First-principles data

orthorhombic strontium dihydride | HSE | calculated bandgap energy: 4.16 eV
cubic Mg3HgTe4 (space group No. 215), lithium substitutional on magnesium | HSE (remark: further charges may be stable) | (+/−) level relative to the valence band maximum: 0.47 eV | (+/−) level's depth below the conduction band minimum: 1.52 eV
niobium iron antimonide half-Heusler | r²SCAN | electron Fröhlich coupling constant: 0.216 | e⁻ polaron binding energy: 9.5 meV | conduction-band polaron mass: 0.35 m0 | Fröhlich polaron coupling constant for holes: 0.364 | E_bind of the hole polaron: 16 meV | polaron mass for holes: 1.1 m0
orthorhombic Ba3Os2RuRh3P6 (space group No. 22) | GGA-PBEsol | bulk elastic modulus: 103 GPa
tetragonal Ti3Mn2Ag (space group No. 123) | r²SCAN | worst-axis resistivity scaling figure of merit ρ_0 × λ: 16.5 ×10⁻¹⁶ Ω m²
tetragonal Ag2MgO4 (space group No. 88) | r²SCAN shifted to the HSE06 gap | n(0): 2.79 | high-frequency dielectric constant ε_∞: 7.76 | refractive index at 589 nm: 3.17 | Δn(λ → ∞): 0.329 | optical birefringence at 589 nm: 0.384 | direct absorption edge (α = 1 μm⁻¹): 2.57 eV
tetragonal triiron aluminide (Fe3Al) (space group No. 123) | r²SCAN | calculated bandgap energy: 0.00 eV; vs lab value: Fe3Al (Fm-3m): band gap 0 eV (metallic, no gap)
tetragonal Ge3Si5 (space group No. 121), neutral germanium-on-silicon antisite defect (next to 3 Ge and 1 Si), 64-atom cell | LDA | calculated widest gap in the density of states around E_F: 0.471 eV | calculated highest occupied to lowest unoccupied eigenvalue gap: 0.471 eV
monoclinic Ti3Nb4Mo2 (space group No. 12) | r²SCAN | 3d orbital population per Ti atom (occupied states): 2.8 | occupied Ti 3d band center relative to the Fermi level: -1.45 eV | 4d orbital population per Nb atom (occupied states): 4.4 | occupied Nb 4d band center relative to the Fermi level: -1.73 eV | 4d orbital population per Mo atom (occupied states): 5.4 | occupied Mo 4d band center relative to the Fermi level: -1.96 eV
monoclinic C12H20CoN2O12 (space group No. 12), at 2 GPa | r²SCAN+rVV10 | cell volume per atom: 8.2 A^3/atom; vs lab value: C12H20CoN2O12 (C2/m) at ambient pressure: volume 9.18 Å³/atom (293 K, diffraction)
ZnH4C4O4 (space group C2/c) | r²SCAN | average phonon frequency of the Zn atoms: 181 cm^-1 | average phonon frequency of the H atoms: 1665 cm^-1 | average phonon frequency of the C atoms: 904 cm^-1 | average phonon frequency of the O atoms: 510 cm^-1
triclinic Ag3CoCl2F6 (space group No. 2) | r²SCAN+U | 2p orbital population per F atom (occupied states): 5.7 | DOS-weighted average of E − E_VBM over occupied F 2p states: -3.58 eV